At the hybrid DFT (HSE06) level, ZnNiTi(PO4)3 in R3c, #161 shows a theoretical least direct gap of 0.86 eV.
According to r2SCAN+U, CsLaCuF6 in Imma, #74 has a theoretical least direct gap of 3.20 eV.
According to hybrid DFT (HSE06), NiFe2(PO4)2 in P21/c, #14 has a theoretical least direct gap of 3.56 eV.
As measured, MgZnO2 (alloy, P63mc) has a band gap of 4.5 eV (film). At the DFT (r2SCAN) level, MgZnO2 in I41/amd, #141 shows a theoretical least direct gap of 3.90 eV.